Computed values

Within r²SCAN, Cu10Sn3 with Zn substituted for 6 of the 20 Cu atoms and In for 2 of the 6 Sn atoms is found to have a reaction volume change ΔV/V0 (elements → compound) of -7.44 %, a formation energy (E_form) of 0.0011 eV/atom and an energy above competing phases of 0.0758 eV/atom.
Within r2SCAN+U, Mn1 O3 Si1 (P21/c, monoclinic) is found to have a phonon entropy at 50 K of 5.0 J/(mol K), a phonon entropy at 100 K of 20.0 J/(mol K), a phonon entropy at 200 K of 54.5 J/(mol K), a phonon entropy at 298 K of 84.5 J/(mol K), a phonon entropy at 600 K of 154.0 J/(mol K) and a phonon entropy at 1000 K of 212.5 J/(mol K). In the lab, Mn1 O3 Si1 (rhodonite (triclinic pyroxenoid), P-1) shows a standard entropy of 100 J/(mol K) (298 K, adiabatic calorimetry).
Pd2 Se6 V1 (C2/m, monoclinic) was studied in r2SCAN+rVV10, where its energy above the ground-state hull equals 41 meV per atom, its E_coh equals 3.80 eV per atom, its density of states at the Fermi energy equals 0.37 per eV per atom, its Sommerfeld constant without mass enhancement equals 7.92 mJ/(mol K²) and its density ρ equals 6.65 g/cm³.
Within PBEsol+DMFT, B1 Co2 (I4/mcm, tetragonal) (+1% uniaxial strain along [110]) is found to have a γ of 32.19 mJ/(mol K²). In the lab, unstrained B1 Co2 (I4/mcm) shows a Sommerfeld coefficient of 13.401 mJ/(mol K²).